Computed values

Fm-3m LaMg3(110)/Fm-3m CaF2(110) interface
functional: r2SCAN+rVV10
smallest cross-interface atomic separation: 2.49 Å
interfacial dipole: 1.80 eV

Mg3Si9B36C [R3m], at 300 K
functional: r2SCAN meta-GGA
100 × F_cubic/F_harmonic at classical thermal displacements: 13

AgCrTiS4 (silver chromium titanium sulfide) [P2/m], Cd dopant on an Ag site (site 1 of 2), 1 in 4
functional: r2SCAN meta-GGA
remark: doubtful: the moment doesn't fit the electron count, so bands are partly filled on this k-mesh
total spin moment per cell: 11.62 μ_B
maximum local spin moment: 2.852 μ_B

CaHf15Ge16 (calcium hafnium germanide) [Cm]
functional: r2SCAN meta-GGA
ΔH_f: -0.66 eV per atom

Mg2PSe [Cmmm]
functional: r2SCAN meta-GGA
compression modulus: 59 GPa

Sc2OI3 [C2/m]
functional: r2SCAN + SOC
r2SCAN band gap with spin-orbit coupling: 0.49 eV

LaBO3 [Ama2]
functional: r2SCAN meta-GGA
avg. Bader charge (La): 2.25 e
avg. Bader charge (B): 2.40 e
avg. Bader charge (O): -1.55 e

Sr(BF4)2 [P-3m1], n-type conduction
functional: r2SCAN + SOC
thermoelectric power (TEP) at 600 K with doping of 1e+18 per cubic centimetre: -543 uV/K
thermoelectric power (TEP) at 600 K with doping of 1e+19 per cubic centimetre: -346 uV/K
thermoelectric power (TEP) at 600 K with doping of 1e+20 per cubic centimetre: -163 uV/K
thermoelectric power (TEP) at 600 K with doping of 1e+21 per cubic centimetre: -48 uV/K

Fr2NaEuF6 [Fm-3m]
functional: r2SCAN meta-GGA
EFG V_zz (F): 1.59 ×10²¹ V/m²
η_Q(F): 0.11

KLi6RuO6 [R-3m]
functional: r2SCAN meta-GGA
hull distance: 0.0 meV per atom
atomisation energy per atom: 4.26 eV per atom
density ρ: 3.40 g/cm^3

Rb3K3BaHfNb6O21 [P1]
functional: r2SCAN meta-GGA
ε_inf: 4.84
highest Γ-point phonon frequency including LO–TO splitting: 855 cm⁻¹
average frequency ω_avg of the polar lattice vibrations: 187 cm⁻¹

RhTeCl [C2/m]
functional: HSE06 + SOC
S_undoped(900 K): -511 uV/K

RbCeSn2Cl8 (rubidium cerium tin chloride) [C2/m]
functional: r2SCAN+U
Ce atomic magnetic moment μ(Ce): 0.99 μ_B

Zr2PtNiGe2 (zirconium platinum nickel germanide) [R3m]
functional: GGA-PBEsol
volume: 17.9 Å³/atom

ZnSi7P2 [I-4m2]
functional: HSE06 hybrid DFT
volume: 19.8 Å³/atom

C7H2Ag2O6 [C2/c]
functional: r2SCAN+rVV10
shear modulus G: 14.8 GPa
E: 39.8 GPa
Poisson's ratio ν: 0.35
density ρ: 3.71 g/cm^3
inverse volume compressibility: 31.8 GPa
universal anisotropy index (5G_V/G_R + K_V/K_R − 6): 13

InSn2Br5 (indium tin bromide) [I4/mcm], n-type conduction
functional: HSE06 + SOC
maximum PF/τ at 300 K: 7.5 ×10¹⁰ W/(m K² s)
maximum PF/τ at 600 K: 19 ×10¹⁰ W/(m K² s)
maximum PF/τ at 900 K: 33 ×10¹⁰ W/(m K² s)

ErTmGeI2 [R3m]
functional: r2SCAN+rVV10
Tm–Ge nearest-neighbor distance: 2.83 Å
Er–Ge nearest-neighbor distance: 2.84 Å
Tm–I nearest-neighbor distance: 3.11 Å
Er–I nearest-neighbor distance: 3.12 Å

ThNi5 [P6/mmm]
functional: r2SCAN meta-GGA
single-crystal elastic constant C11: 262 GPa
single-crystal elastic constant C12: 141 GPa
single-crystal elastic constant C13: 111 GPa
single-crystal elastic constant C33: 307 GPa
single-crystal elastic constant C44: 72.0 GPa

KCdIrCl6 (potassium cadmium iridium chloride) [P312]
functional: r2SCAN+rVV10
EFG V_zz (K): -1.14 ×10²¹ V/m²
η_Q(K): 0.00
K NQCC (absolute value): 1.66 MHz
highest nuclear quadrupole resonance frequency of potassium: 0.831 MHz
EFG V_zz (Cd): 3.73 ×10²¹ V/m²
η_Q(Cd): 0.00

LiYbCu2P2 (lithium ytterbium copper phosphide) [P-3m1]
functional: r2SCAN meta-GGA
Fermi-level DOS including spin-orbit effects: 0.98 per eV per atom

Ba2Re6S11 (barium rhenium sulfide) [R-3c], (01-12) surface plane, a half layer of S termination above BaS, from the bulk band edges
functional: HSE06 hybrid DFT
E_vac − E_CBM: 2.77 eV

double perovskite Sr2CuTeO6
functional: r2SCAN+U
largest atom-resolved magnetic moment: 0.73 μ_B
saturation magnetization: 0.00 T
energy by which FM order is favored over the best competing order: -3 meV per magnetic atom
experimental value: ordered moment 0.69 μB (tetragonal double perovskite, powder, for Cu, 1.5 K, neutron diffraction)

In2Al2N3As [Cmm2], at 3 GPa
functional: r2SCAN meta-GGA
lowest Γ-point phonon frequency excluding acoustic modes (imaginary reported as negative): 91.50 cm⁻¹

Lu5YO9 [P3m1]
functional: GGA-PBEsol
static k value: 20.4

C4H7BrINS2 [Cc]
functional: r2SCAN+rVV10
single-crystal elastic constant C44: 4.8 GPa
single-crystal elastic constant C55: 5.4 GPa
single-crystal elastic constant C66: 10.7 GPa
single-crystal elastic constant C15: 0.9 GPa
single-crystal elastic constant C25: -0.3 GPa
single-crystal elastic constant C35: 0.1 GPa

Mn2Ta2O7 [C2/m]
functional: r2SCAN+U
isochoric specific heat capacity (298 K): 0.366 J/g·K

HfZrO4 [P-4m2], holes
functional: r2SCAN + SOC
maximum PF/τ at 300 K: 53 ×10¹⁰ W/(m K² s)
maximum PF/τ at 600 K: 92 ×10¹⁰ W/(m K² s)
maximum PF/τ at 900 K: 110 ×10¹⁰ W/(m K² s)

cubic BaSnO3 [Pm-3m], Ag substituting for Sn, 1 in 7
functional: HLE16
total spin moment per cell: 1 μ_B
maximum local spin moment: 0.245 μ_B

Sr2Cu2TeO6Br2 [P21/c]
functional: r2SCAN + SOC
μ_orb of Cu (spins ∥ [0.41 0 1]): 0.024 μ_B
orbital magnetic moment of copper with spins along the b axis: 0.030 μ_B

Ti4SiC3 [R-3m]
functional: r2SCAN meta-GGA
density ρ: 4.60 g/cm^3
decomposition energy (negative if stable): 12 meV per atom
atomisation energy per atom: 6.71 eV per atom
density of states at the Fermi level: 0.20 per eV per atom
experimental value: Ti4SiC3 (P63/mmc): density 4.59 g/cm³ (theoretical density from lattice parameters)

M'-DyTaO4
functional: HSE06 hybrid DFT
300 K lattice thermal conductivity (LTC) along a from the Peierls–Boltzmann equation using HSE06: 7.02 W/m·K
BTE-calculated LTC along the b axis at 300 K using HSE06: 4.04 W/m·K
component of the lattice thermal conductivity tensor along c at 300 K (DFT-HSE06, BTE): 6.94 W/m·K
Λ_50 at 300 K (phonon BTE, HSE06): 22.6 nm
isotopically pure mean κ_L at 300 K (HSE06, BTE): 6.06 W/m·K
Γ_4ph/Γ_total of heat-carrying modes (300 K, BTE, HSE06): 5.7 %